First-principles data

cubic CaF2 (Fm-3m, no. 225), -1.5% equibiaxial strain in (110) | HSE06+BSE | E_B of the lowest-lying direct exciton 1.308 eV | lowest bright exciton energy 8.334 eV | n_BSE(589 nm) 1.573; vs experimental value: unstrained CaF2 (Fm-3m): exciton binding energy 1 eV (single crystal, from exciton peak to conduction band bottom, spectra accuracy about 0.6 eV, X-ray emission/quantum yield spectra), refractive index 1.434 (at 589 nm)